Calculated properties

r²SCAN+U run on chromium(III) fluoride (Fd3̄m) finished: net moment = 0.0 μB per atom
hybrid DFT (HSE06) run on LiBe₂BC₂ (I4/mmm) finished: calculated least direct gap = 2.54 eV
AFQMC on cohesion (with the RPA's size correction) run on RbAgH₂ (I4̄2d) finished: cohesive energy by AFQMC = 2.16 eV per atom, share of the cohesive energy that comes from correlation = 44 %
vdW-DF-cx run on bismuth telluroiodide (P3̄m1) finished: calculated band gap = 0.7 eV [experiment: BiTeI (trigonal layered ambient-pressure phase, P3m1): band gap = 0.38 eV]
r²SCAN disordered spins run on CuFe₂S₃ (Cc), transition: Néel finished: mean-field Néel temperature from disordered spins = 1301 K
PET-MAD, by classical dynamics run on Ba₂ClF₃ (P3̄m1), element: F, temperature: 800, vacancies: 0 finished: activation energy of F's diffusion in the perfect crystal, in dynamics under a universal potential = 0.73 eV
DFT (PBE) run on K₂ZrP₂ (Ibam) finished: density = 2.36 g/cm³, energy above competing phases = 44 meV/atom, cohesive energy = 3.70 eV/atom
DFT (PBEsol) run on ZnHgSSe (R3m), +1% biaxial strain in the (0001) plane, other dimensions held finished: energy relative to the unstrained cell = 1.614 meV/atom, mean in-plane stress, positive in tension = 1.350 GPa
DFT (r2SCAN) run on LuZrOsZn (P4/nmm) finished: shear modulus = 52 GPa, Young's modulus = 138 GPa
r²SCAN+rVV10 run on Zn₃S₂F₂ (P4₂/nmc) finished: volume = 16 Å³ per atom
DFT (PBEsol) run on InAl₂N₃ (I4̄m2), -4.5% (001) biaxial strain, out-of-plane dimension fixed finished: mean distance to the nearest neighbour = 1.887 Å, shortest distance from N to its first shell of neighbours = 1.847 Å, longest distance from N to its first shell of neighbours = 2.075 Å
DFT (PBE) run on BaLaIr₄Sn₄ (P4mm) finished: density = 10.97 g/cm³, energy above competing phases = 30 meV/atom, cohesive energy = 5.30 eV/atom, states at Fermi level = 0.74 per eV per atom
DFT (PBEsol) run on YAu (Pm-3m), on the lattice of YCu finished: bulk modulus = 150 GPa
DFT (PBEsol) run on Cu₆Hg₃As₄S₁₂ (R3), [0001] axis strained by -3%, remaining dimensions unchanged finished: hole mass (harmonic mean over directions) = 0.231 m_e, uniaxial stress, positive in tension = -3.373 GPa
DFT (PBEsol) run on AlGa3P4 (P-43m) finished: highest zone-centre vibration of the computed cell = 430.1 cm⁻¹, energy of mixing from AlP and GaP in the F-43m structure = 3.193 meV/atom
r²SCANh run on Hf3TiO8 (P2) finished: calculated least direct gap = 4.77 eV, density = 8.45 g/cm³, energy above competing phases = 34 meV/atom
DFT (r2SCAN) run on W₂OsB (P2₁2₁2₁), nonmagnetic calculation finished: volume = 13 Å³ per atom
DFT (r2SCAN) run on VMn₂ (I4/mmm) finished: volume = 14 Å³ per atom
DFT (r2SCAN) run on Hg₂RhTaO₆ (R3) finished: net moment = 0.0 μB per atom
GW (G0W0@PBE) run on rubidium iodide (Pm3̄m), lattice fixed to that of CsI finished: calculated band gap = 5.1 eV [experiment: unstrained RbI (Fm-3m): optical gap = 5.7 eV (lowest absorption peak)]
hybrid DFT (HSE06) run on SrSn₂P₂ (P3̄m1) finished: energy of formation = -0.5 eV per atom
G0W0@r²SCAN (with r²SCAN's spin-orbit coupling added) run on potassium hexabromoselenate (P3̄) finished: calculated least direct gap by G0W0 with spin-orbit coupling = 3.37 eV, calculated excess of the least direct gap over the band gap by G0W0 with spin-orbit coupling = 0.21 eV
DFT (r2SCAN) run on Na₂ThSb₂ (P3̄m1), temperature: 600, carriers: holes, doping: 19 finished: share of polar phonons in the pure crystal's scattering of holes at 600 K = 94 %, conductivity with 10¹⁹ holes per cm³ at 600 K by AMSET = 27 S/cm, holes' deformation potential = 2.0 eV, electronic permittivity, as AMSET was given it = 10.3
PBEsol+DMFT at 600 K, paramagnetic run on Ca₂VO₄ (Cmce), double counting: following, kelvin: 600 finished: paramagnet's gap by DMFT = 0.0 eV, mass enhancement by DMFT = 2.4, electronic heat capacity coefficient γ by DMFT, per formula unit = 32.5 mJ/(mol K²), paramagnet's largest lasting local moment along one axis by DMFT = 0.7 μB, largest instantaneous local moment along one axis by DMFT = 1.57 μB